First-principles data

crystal  space group  system  functional  result  measured
HgHI  P1  -  rVV10  formation energy -0.28 eV per atom  -
CoAl2O4  Fd-3m  -  a learned potential, quasi-harmonic to first order, on a structure that the potential relaxed and DFT didn't  thermal expansion along c at 300 K by a learned potential 5.2 10⁻⁶/K  linear thermal expansion coefficient 8.72 10⁻⁶/K (powder, 298 to 1273 K, high-temperature X-ray diffraction)
Nb11Pd  P4/mmm  -  r2SCAN  density 8.82 g/cm³; energy above competing phases 25 meV/atom; cohesive energy 6.29 eV/atom; states at Fermi level 1.00 per eV per atom  -
YZr4N6  C2/m  (10-1) slab  r2SCAN  work function 2.31 eV  -